Computed values

PbCo2F8 in I-42m, #121
functional: HSE
magnitude of the largest Co magnetic moment within atomic spheres: 3.16 μ_B
magnitude of the largest F magnetic moment within atomic spheres: 0.14 μ_B

TiIBr2 in Amm2
functional: HSE
magnitude of the largest Ti magnetic moment within atomic spheres: 0.80 μ_B

VP4O12 in Pbcn
functional: HSE
magnitude of the largest V magnetic moment within atomic spheres: 0.79 μ_B

KCu6Cl12 in R-3, #148
functional: HSE
magnitude of the largest Cu magnetic moment within atomic spheres: 0.56 μ_B
magnitude of the largest Cl magnetic moment within atomic spheres: 0.12 μ_B

Ca2AgRh3O8 in R3m, #160
functional: HSE
magnitude of the largest Rh magnetic moment within atomic spheres: 0.50 μ_B
magnitude of the largest O magnetic moment within atomic spheres: 0.24 μ_B

Co3SiH in Pm-3m, #221
functional: HSE
magnitude of the largest Co magnetic moment within atomic spheres: 1.41 μ_B

Bi2NiSbO8 in Cmmm, #65
functional: HSE
magnitude of the largest Ni magnetic moment within atomic spheres: 1.70 μ_B

La2CuTi3O10 in I-4m2, #119
functional: HSE
magnitude of the largest Cu magnetic moment within atomic spheres: 0.75 μ_B

CuSc2B4O10 in P21/c
functional: HSE
magnitude of the largest Cu magnetic moment within atomic spheres: 0.75 μ_B

Cs3Li2UBr9 in P-3m1, #164
functional: HSE
magnitude of the largest U magnetic moment within atomic spheres: 1.94 μ_B

MnTi(PO4)2 in R3, #146
functional: HSE
magnitude of the largest Mn magnetic moment within atomic spheres: 4.37 μ_B

Rb2Np3O8(TeO3)2 in P-1, #2
functional: HSE
magnitude of the largest Np magnetic moment within atomic spheres: 0.84 μ_B

Ag2PbAuBr8 in P2/m, #10
functional: HSE
magnitude of the largest Br magnetic moment within atomic spheres: 0.19 μ_B
magnitude of the largest Ag magnetic moment within atomic spheres: 0.14 μ_B

Ra2CaPaO6 in C2/m, #12
functional: HSE
magnitude of the largest O magnetic moment within atomic spheres: 0.18 μ_B

Cs4Ag3F10 in I4/mmm, #139
functional: HSE
magnitude of the largest Ag magnetic moment within atomic spheres: 0.64 μ_B
magnitude of the largest F magnetic moment within atomic spheres: 0.13 μ_B

MgFeTi(PO4)3 in R3c, #161
functional: HSE
magnitude of the largest Fe magnetic moment within atomic spheres: 4.04 μ_B

K2Mg3AcF12 in R-3m, #166
functional: HSE
magnitude of the largest F magnetic moment within atomic spheres: 0.16 μ_B

Rb2NaFeOF5 in I4mm, #107
functional: HSE
magnitude of the largest Fe magnetic moment within atomic spheres: 3.10 μ_B
magnitude of the largest O magnetic moment within atomic spheres: 0.13 μ_B

FeF2 in C2/m, #12
functional: HSE
magnitude of the largest Fe magnetic moment within atomic spheres: 3.45 μ_B
measured: FeF2 (rutile, P42/mnm): ordered moment = 3.93 μB (single crystal, for Fe, high-energy nonresonant magnetic x-ray diffraction)

KCuAlF6 in Pnma, #62
functional: HSE
magnitude of the largest Cu magnetic moment within atomic spheres: 0.83 μ_B

CuMgSnS4 in Imma, #74
functional: HSE
magnitude of the largest Cu magnetic moment within atomic spheres: 0.46 μ_B

KLiSbBr6 in P312, #149
functional: HSE
magnitude of the largest Sb magnetic moment within atomic spheres: 0.16 μ_B
magnitude of the largest Br magnetic moment within atomic spheres: 0.10 μ_B

Bi2NiZrO6 in P21/c, #14
functional: HSE
magnitude of the largest Ni magnetic moment within atomic spheres: 1.73 μ_B

Li2TlHgF8 in I-4m2, #119
functional: HSE
magnitude of the largest Hg magnetic moment within atomic spheres: 0.36 μ_B
magnitude of the largest F magnetic moment within atomic spheres: 0.15 μ_B

BaGeN in C2/m, #12
functional: HSE
magnitude of the largest N magnetic moment within atomic spheres: 0.24 μ_B

AgCrF4 in Cmmm, #65
functional: HSE
magnitude of the largest Cr magnetic moment within atomic spheres: 2.40 μ_B

Ba3Ru2TaO9 in P63/mmc, #194
functional: HSE
magnitude of the largest Ru magnetic moment within atomic spheres: 0.82 μ_B
magnitude of the largest O magnetic moment within atomic spheres: 0.10 μ_B

CoInF6 in P-1, #2
functional: HSE
magnitude of the largest Co magnetic moment within atomic spheres: 3.23 μ_B

CsTlNiF6 in Imma, #74
functional: HSE
magnitude of the largest Ni magnetic moment within atomic spheres: 1.74 μ_B

monoclinic FeAsO4 in P21/c, #14
functional: HSE
magnitude of the largest Fe magnetic moment within atomic spheres: 3.94 μ_B
magnitude of the largest O magnetic moment within atomic spheres: 0.12 μ_B
measured: ordered moment = 4.01 μB (for Fe, 4.2 K, time-of-flight neutron powder diffraction)

Cu2MnTeO6 in R3, #146
functional: HSE
magnitude of the largest Mn magnetic moment within atomic spheres: 4.17 μ_B
magnitude of the largest Cu magnetic moment within atomic spheres: 0.80 μ_B
magnitude of the largest O magnetic moment within atomic spheres: 0.11 μ_B

RuNbO4 in I41md
functional: HSE
magnitude of the largest Ru magnetic moment within atomic spheres: 0.62 μ_B